Calculated properties

Compound	Symmetry	System	measured	Method	Mean atomic volume [Å^3/atom]
6H-SiC	P6$_{3}$mc	-	volume = 10.36 Å³/atom (6-layer polytype, diffraction)	r²SCAN	10.3
cubic Ag$_{3}$Pt intermetallic	Pm-3m	-	-	LAK	18.3
antiperovskite CdCNi$_{3}$	Pm-3m	-	-	GGA-PBE	11.6
monoclinic zinc nickel fluoride ZnNiF$_{4}$	P2$_{1}$/c	-	-	r²SCAN	10.3
monoclinic Zr$_{4}$PSI$_{4}$	P2/m	-	-	LDA	24.8
orthorhombic lanthanum gallium germanide La$_{2}$Ga$_{3}$Ge$_{4}$	Cmce	-	-	r²SCAN	21.2
orthorhombic barium aluminum silicide Ba$_{4}$AlSi$_{3}$	Amm2	-	-	r²SCAN	33.3
diamond (C)	-	at 20 GPa	C (Fd-3m) at ambient pressure: volume = 5.67 Å³/atom (diffraction)	non-SCC DFTB (tight binding)	5.5
monoclinic chromium selenide Cr$_{3}$Se$_{4}$	C2/m	-	-	PET-OMat-S (machine-learned potential)	20.1
monoclinic rubidium tungsten oxide Rb$_{2}$W$_{4}$O$_{13}$	P2	-	-	r²SCAN	15.5
tetragonal MgMnRh$_{2}$ intermetallic	P4/mmm	-	-	r²SCAN	14.2
KAg2F7	C2	-	-	BEEF-vdW	18.6
xenotime YPO4	I41/amd	-	volume = 11.94 Å³/atom (diffraction)	r2SCAN+rVV10	11.9
tetragonal copper iron chloride CuFeCl$_{4}$	P-42c	-	-	GGA-PBE	27.2
orthorhombic strontium palladium boride SrPd$_{4}$B	Pnma	-	-	r²SCAN	16.7
monoclinic lithium uranium oxide Li$_{3}$UO$_{4}$	C2/m	-	-	r2SCAN+U	11.1
tetragonal zirconium vanadium antimonide ZrVSb	P4/nmm	-	-	r²SCAN	19.3
orthorhombic BeOHF	P2$_{1}$2$_{1}$2$_{1}$	-	-	r2SCAN+rVV10	8.3
P2Br7Cl11	P1	-	-	r2SCAN+D4	32.3
tetragonal ruthenium germanide Ru$_{2}$Ge$_{3}$	I4/mmm	-	Ru2Ge3 (Pbcn): volume = 15.11 Å³/atom (diffraction)	r²SCAN	14.5
Mg2SSe	P3m1	-	-	PET-OMat-S (machine-learned potential)	25.0
tetragonal Nb$_{4}$Ni$_{6}$Sn$_{5}$ intermetallic	I-4	-	-	GGA-PBE	18.2
β-cristobalite SiO$_{2}$	I-42d	-1% biaxial strain in the (001) plane	unstrained SiO2 (P3121): volume = 12.62 Å³/atom (diffraction)	Vashishta (force field)	14.3
orthorhombic magnesium thorium oxide MgThO$_{3}$	Pnma	-	-	GGA-PBE	12.6
rhombohedral SiCNF$_{3}$	R3m	-	-	r2SCAN+D4	14.5
BPO3F2	Cc	-	-	GGA-PBE	12.8
orthorhombic ThTe$_{2}$Se	Cmcm	-	-	r2SCAN+rVV10	29.3
tetragonal Nb$_{3}$Re intermetallic	P4/mmm	-	-	GGA-PBEsol	16.6
defect chalcopyrite Ga$_{2}$ZnSe$_{4}$	-	-	-	GGA-PBE	25.1
monoclinic KB$_{3}$O$_{5}$	C2/c	-	-	r²SCAN	11.6
Sr2CuO2F2	Cmce	-	-	r²SCAN	14.2
tetragonal lanthanum ruthenium silicide LaRu$_{2}$Si$_{2}$	I4/mmm	-	-	CHGNet 0.3.0 (machine-learned potential)	18.0